First-principles data

Compound	Symmetry	Case	Functional	Remark	Result	measured
ScCu2Ga3	Immm	-	DFT (r2SCAN)	-	Ga 4p electron count per atom (filled states) 2.4; centre of gravity of the occupied Ga 4p states with respect to the Fermi energy -3.54 eV	-
Ba2GaNbO6	No. 225	-	DFT (PBEsol)	doubtful	hole eff. mass (directional harmonic avg.) 1.278 m0	-
Ag5Au4Ca2	No. 69	-	DFT (r2SCAN)	-	unscreened Drude plasma energy 5.15 eV; lowest bare plasma energy over all polarisations 4.31 eV; energy of the lowest plasmon mode 7.59 eV; localized surface plasmon resonance quality factor −ε_1/ε_2 at 633 nm 1.1; absorptance averaged over the solar spectrum in the opaque limit 31 %; light transmittance τ_v of a 10 nm layer 41 %	-
CaPd2As2P2	Immm	-	PBEsol+DMFT	-	calculated bandgap energy 0.00 eV	-
ZrSiP2	Pm	-	DFT (r2SCAN)	-	CIE 1976 lightness 75; CIE a* -2; b* value -3; C*_ab 4	-
Al2Ni2Si	No. 164	-	DFT (r2SCAN)	-	distance between the nearest nickel and silicon atoms 2.36 Å; distance between the nearest nickel and aluminum atoms 2.44 Å	-
rock-salt BrK	No. 225	+3% axial strain in the [111] direction	DFT (PBEsol)	-	strain energy 1.339 meV/atom; uniaxial stress (+ tensile, − compressive) 0.437 GPa	-
Ti(N3)Cl3	P-1	-	r²SCAN+rVV10	-	energy above the convex hull 268 meV/atom; cohesive energy of the solid 4.24 eV per atom; mass per unit volume 2.36 g/cm³	-
AgAu3Ca2Ga4	No. 115	-	DFT (r2SCAN)	-	distance between the nearest gold and gallium atoms 2.51 Å; distance between the nearest silver and gallium atoms 2.60 Å; distance between the nearest calcium and gold atoms 3.30 Å	-
Cl2Cs2F4Tc	No. 12	-	r²SCAN+rVV10	-	average Bader volume of Cs 35.2 Å3; average Bader volume of Tc 10.9 Å3; average Bader volume of Cl 28.7 Å3; average Bader volume of F 15.9 Å3	-
CaO3Zr	No. 127	-	r²SCAN with spin–orbit coupling	-	E_g (r2SCAN+SOC) 3.79 eV	-
Co3Ir3TaW	No. 38	at p = 20 GPa	PBEsol+DMFT	-	largest local d moment surviving at long times in the paramagnet 0.245 Bohr magnetons; maximum short-time (τ = 0) d-shell moment 1.460 Bohr magnetons; mass enhancement m*/m 1.385	-
ordered Ge0.125Si0.875	No. 215	-	r²SCAN with spin–orbit coupling	The undoped crystal's own electrons and holes change the coefficient by 10 μV/K or more up to 10¹⁸ per cm³ at 600 K and up to 10¹⁹ at 900 K, and the second set's often at heavier doping and lower temperature too. Those values hang on the gap, and on giving electrons and holes the same relaxation time. r2SCAN usually makes a gap too narrow. HSE06 gives these bands a gap of 0.94 eV	electrical conductivity per relaxation time σ/τ of the undoped material at room temperature 2.6e-05 ×10¹⁸ per Ω m s; electrical conductivity per relaxation time σ/τ of the undoped material at 600 K 0.021 ×10¹⁸ per Ω m s; electrical conductivity per relaxation time σ/τ of the undoped material at 900 K 0.28 ×10¹⁸ per Ω m s	-
GeNa5P3	No. 14	-	DFT (r2SCAN)	-	energy above the convex hull 0.0 meV/atom; cohesive energy of the solid 2.64 eV per atom; mass per unit volume 2.42 g/cm³	-
Ba2Ga6PtRu	No. 166	-	DFT (r2SCAN)	-	optical absorption per unit volume of a small spherical particle in water between 400 and 700 nm 14 μm²/μm³; optical absorption per unit volume of a small spherical particle in water between 700 and 1350 nm 5.9 μm²/μm³	-
Al5CeNi2	No. 71	-	DFT (r2SCAN)	-	resistivity × MFP, worst axis 24.4 ×10⁻¹⁶ Ω m²	-
In2CrTeO8	Cmmm	at 600 K	DFT (r2SCAN)	-	cubic force at classical thermal amplitudes (% of harmonic) 20; Γ_4ph as a percentage of Γ_total for heat-carrying phonons 11; percent of lattice heat conduction due to interband phonon tunneling 7	-
In4S7Sn	No. 164	constrained to the SnIn4Se7 lattice	r²SCAN+rVV10	-	lowest optical phonon frequency at Γ (imaginary shown as negative) -122.7 1/cm	-
Ga2S3	I41md	-	r²SCAN+rVV10	-	shear elastic modulus 21.8 GPa; E 54.1 GPa; Poisson's ratio ν 0.24; mass per unit volume 3.28 g/cm³; bulk modulus (K) 34.2 GPa; universal anisotropic index 1.4	Ga2S3 (Cc): bulk modulus 49 GPa (powder, high-pressure X-ray diffraction data of Lai et al.); Ga2S3 (monoclinic, Cc): density 3.7 g/cm³ (298 K)
Cl6RuTl	No. 15	-	r²SCAN+rVV10 shifted to the HSE06 gap	-	refractive index n for 589 nm light polarised nearly normal to the b–c plane 2.11; b-axis refractive index at 589 nm 2.40; n at 589 nm along the indicatrix axis 4° from the crystallographic c axis 2.43	-
BaSb2V2	No. 25	-	DFT (r2SCAN)	-	mass per unit volume 5.89 g/cm³; energy above the convex hull of competing phases 71 meV/atom; cohesive energy of the solid 3.89 eV per atom; total density of states (TDOS) at E_F 0.52 per eV per atom	-
Mn3NbSiZr	No. 164	double counting: fixed, bands: r2scan, kelvin: 600	r²SCAN+DMFT at 600 K with a fixed double counting, paramagnetic	-	DMFT gap in the paramagnetic phase 0.0 eV; largest PM-state long-lived site magnetic moment along one axis calculated with DMFT 0.93 Bohr magnetons; largest DMFT instantaneous on-site magnetic moment (z component) 2.20 Bohr magnetons	-
NbPd2Zr3	No. 123	-	MACE-MPA-0 (machine-learned potential)	-	lowest optical phonon frequency at Γ (imaginary shown as negative) 64.59 1/cm	-
half-Heusler RuSbV	-	Te at the Sb position, under the most favorable growth conditions for the defect	r²SCAN with HSE06 band edges	-	formation energy at the VBM for charge state +1 0.01 eV; formation energy at the VBM for charge state 0 1.17 eV	-
Co5Fe3	No. 25	constrained to the Ir3Co5 lattice	DFT (r2SCAN)	doubtful: a control may not isolate what it is meant to, or may not be quite as described	total magnetic moment per atom 2.16 Bohr magnetons per atom	-
BaFPt	No. 166	-	DFT (r2SCAN)	-	in-plane (ab) electron effective mass 0.34 m0; c-axis electron effective mass 0.49 m0	-
Mg2S8Ti3Y	No. 166	-	DFT (r2SCAN)	-	electron density-of-states effective mass 2.8 m0; N_C (300 K) 1.2e+20 per cm³; gap to the next-higher conduction band in the same spin channel 0.00 eV; hole effective mass 4.0 m0; DOS effective mass m*_DOS (holes) 8.0 m0; effective density of states in the valence band at room temperature 5.6e+20 per cm³	-
Be4SO3	Cm	-	TASK	-	hole eff. mass (directional harmonic avg.) 0.475 m0	-
As2GeO8Sr	No. 12	-	mBEEF	-	formation enthalpy -1.96 eV per atom	-
CCrMoN	No. 156	(0001)-plane biaxial strain: -2%	DFT (PBEsol)	-	mean atomic volume 8.8 Å^3/atom	-
MgMn6O12Si	No. 142	-	r²SCAN+U	-	total magnetic moment per atom 1.20 Bohr magnetons per atom	-
ZnCr1.5Fe0.5O4	Fd-3m	random alloy	r²SCAN+U	-	average sphere-integrated spin moment magnitude per Cr atom 2.43 Bohr magnetons; average sphere-integrated spin moment magnitude per Fe atom 3.99 Bohr magnetons	-